Calculations on CaIr2Sb2 (No. 129) with r²SCAN yield a states at Fermi level with spin-orbit coupling of 0.42 per eV per atom.
With r²SCAN, we obtain for CeMg2Si2 (No. 123) a unscreened plasma energy of free electrons of 1.60 eV, a least unscreened plasma energy over polarisations of 1.39 eV, a lowest plasmon of 14.39 eV, a sunlight absorbed by an opaque piece of 46 %, a daylight through a 10 nm film of 22 % and a width of hyperbolic range of 0.00 eV.
Calculations on a neutral La vacancy in Mg6LaIn2 (P4/mmm) (36-atom cell, from the pure elements) with HSE06 (remark: doubtful: it includes the strain energy of another functional's geometry) yield a formation energy of 3.5 eV.
With r²SCAN, we obtain for AlSnPO6 (P312) an electronic permittivity by r2SCAN of 3.70.
With r²SCAN, we obtain for Ag2Zr3OF12 (No. 166) a strongest infrared line of 328 cm-1, a strongest infrared line's intensity of 1279 km/mol, a total infrared intensity of 7389 km/mol and a highest polar longitudinal frequency of 690 cm-1.
Calculations on C12H8FeN10 (No. 12) with r²SCAN+rVV10 yield a volume of 11 Å³ per atom. In the lab, it shows a volume of 12.51 Å³/atom (293 K, diffraction).
Calculations on Ti5ZnBi3 (No. 193) with r²SCAN yield a field gradient Vzz (Zn) of -1.37 ×10²¹ V/m², a field gradient's asymmetry (Zn) of 0.00, a quadrupole coupling size (Zn) of 4.04 MHz, a highest NQR line (Zn) of 1.21 MHz, a field gradient Vzz (Bi) of -16.2 ×10²¹ V/m² and a field gradient's asymmetry (Bi) of 0.42.
With r²SCAN, we obtain for ScRhSn (No. 194) a plasma frequency of 4.98 eV, a rms Fermi velocity of 6.53 ×10⁵ m/s, a resistivity times mean free path of 13.2 ×10⁻¹⁶ Ω m², a lowest plasma frequency of 4.39 eV, a highest plasma frequency of 5.98 eV and a resistivity times mean free path along best axis of 9.03 ×10⁻¹⁶ Ω m².
Calculations on RbMn2PuBr8 (No. 147) with r²SCAN+U+rVV10 yield an energy above hull of 97 meV/atom, a density of 4.45 g/cm³ and a formation energy with spin-orbit coupling of -1.517 eV/atom.
With HSE06, we obtain for a Mg-on-Ga substitution (Mg_Ga) in ordered Ga0.5Al1.5O3 (No. 148) (remark: further charges may be stable) a transition level above valence band (0/-1) of 0.77 eV and a transition level below conduction band (0/-1) of 6.12 eV.
With perturbation theory (r²SCAN), we obtain for pyrite-type CdS2 (Pa-3) (temperature: 900, bands: hse06, carriers: electrons, doping: 19) an electronic permittivity, as AMSET was given it of 6.7.
With r²SCAN, we obtain for Li4Ba3As4 (No. 71) a mean on site force constant (Li) of 33 N/m, a mean on site force constant (Ba) of 72 N/m and a mean on site force constant (As) of 77 N/m.
With r²SCAN, we obtain for RbNaTiO3 (No. 15) (calculated at 600 K) a median speed (heat carriers along the worst direction) of 2.2 km/s and a median lifetime (heat carriers along the worst direction) of 2.9 ps.
With AM05, we obtain for Ti2PdIn (No. 123) a density of states within about 0.2 eV of the Fermi level of 1.085 states/eV per atom and a mean Fermi velocity of 3.396 10⁵ m/s.
With r²SCAN, we obtain for Y2Sc3Se6 (No. 12) an elastic constant (C44) of 57.3 GPa, an elastic constant (C55) of 58.1 GPa, an elastic constant (C66) of 44.4 GPa, an elastic constant (C15) of -20.3 GPa, an elastic constant (C25) of 19.3 GPa and an elastic constant (C35) of -0.6 GPa.
Calculations on MnHfCl6 (R-3) with r²SCAN+U+rVV10 yield a distance to the next valence band of its spin of 0.01 eV.
Calculations on CsTlV2Br8 (No. 148) with r²SCAN+U+rVV10 yield an energy above hull of 86 meV/atom, a density of 4.20 g/cm³ and a formation energy with spin-orbit coupling of -1.130 eV/atom.
Calculations on CdP2 (Pna21) with r²SCAN yield a magnetic moment of 0.0 μB per atom.
Calculations on an In-site vacancy (V_In) in Cu2InAlTe4 (No. 82) (at the allowed chemical potentials that minimize its formation energy) with r²SCAN+rVV10 with HSE06 band edges (remark: further charges may be stable) yield a formation energy with Fermi level in mid gap of 1.12 eV.
Calculations on amorphous Ge27Si8Se47.5Te17.6 with r²SCAN+D3 (remark: a learned potential made the glass) yield a formation energy of -0.160 eV/atom.
With PBEsol, we obtain for Hf2BSe MAX phase a volume of 16 Å³ per atom.
Calculations on NbRuB (P-62m) with HSE06 yield a density of states within about 0.2 eV of the Fermi level of 0.485 states/eV per atom.
With r²SCAN, we obtain for AmClF (P4/nmm) a field gradient Vzz (Cl) of -1.61 ×10²¹ V/m², a field gradient's asymmetry (Cl) of 0.02, a quadrupole coupling size (Cl) of 3.18 MHz, a highest NQR line (Cl) of 1.59 MHz, a field gradient Vzz (F) of 0.61 ×10²¹ V/m² and a field gradient's asymmetry (F) of 0.04.
Calculations on La2Cu2O5 (No. 84) with r²SCAN yield an elastic constant (C16) of 29.6 GPa.
With r²SCAN, we obtain for Au7Sn2Ge2 (No. 12) a reflectance (450 nm) of 69 %, a reflectance (550 nm) of 75 %, a reflectance (633 nm) of 75 % and a reflectance (650 nm) of 75 %.
Calculations on Ba3MgIrO6 (No. 167) with HSE06 yield a sizes of the largest moments within atomic spheres (Ir) of 0.51 μB.
Calculations on Mg8Pd2Ag (C2/m) with r²SCAN yield an elastic constant (C11) of 98.5 GPa, an elastic constant (C12) of 35.8 GPa, an elastic constant (C13) of 25.8 GPa, an elastic constant (C22) of 105 GPa, an elastic constant (C23) of 39.0 GPa and an elastic constant (C33) of 126 GPa.
Calculations on Ca3Ag3AsP2 (P-62m) with HSE06 yield a computed band gap of 0.0 eV.
Calculations on Sr2TaVO6 (No. 87) with r²SCAN+U yield a rms displacement along one axis at 0 K (Sr) of 0.041 Å, a rms displacement along one axis at 0 K (Ta) of 0.026 Å, a rms displacement along one axis at 0 K (V) of 0.035 Å and a rms displacement along one axis at 0 K (O) of 0.058 Å.
With PBEsol, we obtain for Ta2TiSiC4 (No. 156) (biaxially strained by -2% in the (10-10) plane) a density of states within about 0.2 eV of the Fermi level of 0.397 states/eV per atom, an energy relative to the unstrained cell of 8.445 meV/atom and a mean in-plane stress, positive in tension of -5.502 GPa.
Calculations on CrCo2 (No. 71) with PBEsol yield a computed band gap of 0.0 eV.
With MS-PBEl, we obtain for MoCo3Si4 (R3) a density of states within about 0.2 eV of the Fermi level of 0.674 states/eV per atom.